| compound | space group | system | method | remark | result | measured |
|---|---|---|---|---|---|---|
| cubic Rb2AgCuF6 | Fm-3m | - | DFT-r2SCAN | - | computed E_g 0.45 eV | - |
| ZrS2 | P63mc | electrons | HSE06 + SOC | - | thermoelectric power (TEP) at 900 K with doping of 1e+18 per cubic centimetre -777 uV/K; thermoelectric power (TEP) at 900 K with doping of 1e+19 per cubic centimetre -579 uV/K; thermoelectric power (TEP) at 900 K with doping of 1e+20 per cubic centimetre -381 uV/K; thermoelectric power (TEP) at 900 K with doping of 1e+21 per cubic centimetre -186 uV/K | - |
| Ta3S2 | I4/mmm | - | DFT-r2SCAN | - | mean atomic volume 18.1 Å³ per atom | Ta3S2 (Aem2): volume = 18.05 Å³/atom (diffraction) |
| monoclinic TlVBr4 | C2/m | - | r2SCAN+U+rVV10 | - | formation energy -0.97 eV atom⁻¹ | - |
| amorphous In0.52Si0.28W0.2O1.94 | - | - | r2SCAN+rVV10 | a learned potential made the glass | harmonic specific heat at 100 K 0.173 J/(g K); harmonic specific heat at 150 K 0.248 J/(g K); harmonic specific heat at 200 K 0.306 J/(g K); harmonic specific heat at 250 K 0.351 J/(g K); harmonic specific heat at 300 K 0.386 J/(g K); harmonic specific heat at 400 K 0.435 J/(g K) | - |
| cubic Sc12Co6In | Im-3 | - | DFT-r2SCAN | - | occupation n_3d per Sc atom 1.8; barycentre of the filled part of the Sc 3d band referenced to the Fermi energy -1.40 eV; occupation n_3d per Co atom 8.0; barycentre of the filled part of the Co 3d band referenced to the Fermi energy -1.89 eV; occupation n_5s per In atom 1.3; barycentre of the filled part of the In 5s band referenced to the Fermi energy -5.71 eV | - |
| amorphous Al75Sr25 oxide | - | - | r2SCAN+rVV10 | a learned potential made the glass | dens. 3.39 g/cm^3 | - |
| ZrNb2Sb | Cmcm | - | DFT-r2SCAN | - | Nb–Sb nearest-neighbor distance 2.83 Å; shortest Nb–Nb distance 2.85 Å; Zr–Sb nearest-neighbor distance 2.93 Å | - |
| cubic W2Co21B6 | Fm-3m | - | DFT-r2SCAN | - | vibrational free energy at 50 K 54 meV/atom; vibrational free energy at 100 K 52 meV/atom; vibrational free energy at 200 K 42 meV/atom; vibrational free energy at 298 K 24 meV/atom; vibrational free energy at 600 K -73 meV/atom; vibrational free energy at 1000 K -257 meV/atom | - |
| orthorhombic HfSe5 | Cmcm | - | r2SCAN+rVV10 | - | minimum interlayer atom–atom distance 3.94 Å | - |
| rhombohedral CaPdF6 | R-3m | - | DFT-r2SCAN | - | energy above the ground-state hull 48 meV/atom; E_coh per atom 3.91 eV atom⁻¹; mass per unit volume 4.43 g/cm^3 | CaPdF6 (LiSbF6 type, R-3): density = 3.8 g/cm³ (direct density measurement) |
| GaAl2SnSe6 | C2/c | - | DFT-HSE06 | - | maximum absolute local magnetic moment on Sn (atomic-sphere integration) 0.17 μB; maximum absolute local magnetic moment on Se (atomic-sphere integration) 0.13 μB | - |
| C18H20N4O6 | P-1 | - | DFT-HSE06 | - | computed E_g 3.37 eV | - |
| Co3ZnGa2 | P4/mmm | - | DFT-r2SCAN | - | elastic stiffness constant C11 225 GPa; elastic stiffness constant C12 118 GPa; elastic stiffness constant C13 112 GPa; elastic stiffness constant C33 242 GPa; elastic stiffness constant C44 124 GPa; elastic stiffness constant C66 128 GPa | - |
| YCoPdGe2 | I-4m2 | - | DFT-r2SCAN | - | Co–Ge nearest-neighbor distance 2.43 Å; Pd–Ge nearest-neighbor distance 2.43 Å; Y–Ge nearest-neighbor distance 3.17 Å | - |
| tetragonal ScCu2Zn4 | I4/mmm | - | DFT-r2SCAN | - | average Bader volume per Sc atom 11.6 Å^3; average Bader volume per Cu atom 13.5 Å^3; average Bader volume per Zn atom 15.2 Å^3 | - |
| tetragonal Ca2LaAu3 | P4/mmm | - | DFT-r2SCAN | - | spectral width of the indefinite-permittivity range 0.00 eV; average interband dielectric loss factor ε″ over the 800–2500 nm band 29 | - |
| La2GeAs | Cmcm | - | r2SCAN+rVV10 | - | CIELAB lightness L* 68; CIE 1976 a* coordinate 0.00; b* -1; C*_ab 1 | - |
| Sr3CaO4 | Pm-3m | holes | HSE06 + SOC | - | thermoelectric power (TEP) at 300 K with doping of 1e+18 per cubic centimetre 670 uV/K; thermoelectric power (TEP) at 300 K with doping of 1e+19 per cubic centimetre 473 uV/K; thermoelectric power (TEP) at 300 K with doping of 1e+20 per cubic centimetre 286 uV/K; thermoelectric power (TEP) at 300 K with doping of 1e+21 per cubic centimetre 146 uV/K | - |
| AgCrSe2 | R-3m | - | DFT-r2SCAN | - | AFM–PM transition temperature T_N 109 K; mean-field ordering temperature 201 K; paramagnetic Curie–Weiss temperature 182 K; magnon bandwidth W 55 meV; maximum magnon velocity v_max 2.0 km/s | AgCrSe2 (R3m): Curie-Weiss temperature = 75 K (from the magnetic susceptibility, on a single crystal) |
| rhombohedral ZrTi6Ge4 | R-3m | - | vdW-DF2 | - | DOS near E_F (about ±0.4 eV) 0.986 states/eV per atom | - |
| orthorhombic Pt3V2Se8 | Pbam | - | r2SCAN shifted to the HSE06 gap | - | computed E_onset − E_g 0.10 eV; photon energy at which the direct absorption coefficient reaches 10 μm⁻¹ 1.13 eV; α_direct at λ = 589 nm 33 per μm; ideal solar cell efficiency for a 0.5 μm thick absorber with direct absorption only 24.7 % | - |
| monoclinic Cu2CoSbO5 | C2/c | - | r2SCAN+U+rVV10 | - | mass per unit volume 5.88 g/cm^3; formation energy ΔE_cp relative to the most competing phases 107 meV/atom | - |
| cubic Li6SnI8 | Fm-3m | - | r2SCAN+rVV10 | - | m*_DOS (electrons) 1.1 m₀; CB effective density of states at 300 K 3e+19 cm^-3; energy separation between the two lowest conduction bands 0.87 eV; effective mass (holes) 1.2 m₀; m*_DOS,h 4.9 m₀; N_v at 300 K 2.7e+20 cm^-3 | - |